First-principles data

Hg2 O4 W1 (P2/c) by r2SCAN+rVV10 => electron effective mass m* 0.65 m_0
vacancy-ordered double perovskite Cs2SnCl6, +1% (001) biaxial strain by DFT (PBEsol) => electron effective mass m* 0.56 m_0
half-Heusler ScNiSb, external pressure of 2.5 GPa by LDA (VWN) (remark: doubtful: the gap is so narrow that the bands may be inverted) => electron effective mass m* 0.82 m_0
Al1 In1 Sb2 (P3m1) by PW91 => electron effective mass m* 0.04 m_0
As2 Cd1 (I4_122) by r2SCAN+rVV10 => electron effective mass m* 0.22 m_0 [expt.: electron mass 0.2 m_e]
HgZnS2 (P3m1) by PW91 => electron effective mass m* 0.07 m_0
Cu2O (Pn-3m), +1% biaxial strain in the (001) plane by DFT (PBEsol) => electron effective mass m* 0.94 m_0 [expt.: unstrained Cu2O (Pn-3m): electron mass 0.96 m_e]
tetragonal TlSe by r2SCAN meta-GGA => electron effective mass m* 0.25 m_0 [expt.: electron mass 0.3 m_e (conductivity and Hall effect)]